BaCaTaNbO6 in F-43m | DFT (LDA) | volume: 12.8 Å³/atom
LaCr2AmO6 in Pmc21 | r²SCAN+U | volume: 11.6 Å³/atom
LiAgIn2Se3S in P1 | hybrid DFT (HSE06) | volume: 26.4 Å³/atom
BaNiIrAs2 in F222 | DFT (PBEsol) | volume: 20.2 Å³/atom
Dy3Ru4Al12 in P63/mmc | DFT (r2SCAN) | volume: 16.6 Å³/atom
Zr3S5Se in R3 | BEEF-vdW | volume: 25.3 Å³/atom
BaLa5Se6 in C2/m | r²SCAN+rVV10 | volume: 29.1 Å³/atom
Sb3Te7 in R-3m | r²SCAN+rVV10 | volume: 32.3 Å³/atom
Ba3Sb2O7 in I4/mmm | DFT (r2SCAN) | volume: 16.4 Å³/atom
Mo3Se4Te2 in P3m1, at 1 GPa | HSE06+D3 | volume: 21.7 Å³/atom
NaBa3Sm3Si6O20 in Ama2 | DFT (r2SCAN) | volume: 15.0 Å³/atom
SiO2 in C2221 | SCAN+rVV10 | volume: 14.4 Å³/atom [experiment: volume 15.08 Å³/atom (diffraction)]